Crystal & Symmetry & System & Theory & Result & measured \\
\hline
Rh3PdSi2 & Pmc21 & - & DFT-r2SCAN & Rh 4d PDOS per atom integrated over occupied states 8.4; DOS-weighted average of E − E$_{F}$ over occupied Rh 4d states -2.87 eV; Pd 4d PDOS per atom integrated over occupied states 9.3; DOS-weighted average of E − E$_{F}$ over occupied Pd 4d states -3.41 eV; Si 3p PDOS per atom integrated over occupied states 2.6; DOS-weighted average of E − E$_{F}$ over occupied Si 3p states -4.58 eV & - \\
melilite-type MnSr$_{2}$Ge$_{2}$O$_{7}$ & - & - & DFT-HSE06 & calculated band gap E$_{g}$ 3.45 eV & band gap 3.5 eV (powder, diffuse reflectance) \\
InY$_{3}$O & P4/nmm, no. 129 & - & DFT-r2SCAN & mean atoms-in-molecules (AIM) charge on In -2.11 e; mean atoms-in-molecules (AIM) charge on O -1.55 e & - \\
Hg$_{3}$SeTe$_{2}$ & Imm2, no. 44 & - & DFT-r2SCAN & calculated band gap E$_{g}$ 0.00 eV & - \\
SnGa$_{2}$Se$_{4}$ & Cccm, no. 66 & holes & HSE06 with spin–orbit coupling & peak τ-scaled power factor σS²/τ at 300 K under the constraint abs(S) ≥ 100 μV K⁻¹ 5.7 ×10¹⁰ W/(m K² s) & - \\
Ni$_{3}$Si & I4/mmm, no. 139 & - & HISS & DOS near E$_{F}$ (about ±0.2 eV) 0.299 states/eV per atom; mean magnitude of the group velocity on the Fermi surface 7.755 10⁵ m/s & - \\
V$_{2}$Co$_{2}$MgO$_{8}$ & C2/m, no. 12 & - & r²SCAN+U & mean phonon frequency ⟨ω⟩ for Mg atoms 306 1/cm; mean phonon frequency ⟨ω⟩ for Co atoms 200 1/cm; mean phonon frequency ⟨ω⟩ for V atoms 409 1/cm; mean phonon frequency ⟨ω⟩ for O atoms 449 1/cm & - \\
AlSiSe3 & P-31m & P on Se's site, in the growth that favours it most & r²SCAN+rVV10 with HSE06 band edges & formation energy for E$_{F}$ in the middle of the band gap 1.25 eV & - \\
Sr3Pd6Al2 & Im-3m & - & DFT-r2SCAN & Sr-site V$_{zz}$ 8.87 ×10²¹ V/m²; EFG asymmetry parameter η at the Sr site 0.00; Sr quadrupolar coupling constant C$_{Q}$ (absolute value) 65.4 MHz; frequency of the uppermost Sr NQR line 10.9 MHz; Pd-site V$_{zz}$ 11.0 ×10²¹ V/m²; EFG asymmetry parameter η at the Pd site 0.37 & - \\
BiCu$_{3}$ & Pm-3m, no. 221 & - & DFT-r2SCAN & CIELAB lightness 82; a* coordinate in CIELAB color space 0.00; b* -1; colour coordinate C* (CIELAB) 1 & - \\
Ag2IrF6 & C2/m & - & DFT-r2SCAN & VB effective density of states at 300 K 9.1e+19 cm^-3; VB1–VB2 splitting in the spin channel of the VBM 0.20 eV & - \\
BaLaZn2 & P4/mmm & - & DFT-r2SCAN & compression modulus 34 GPa & - \\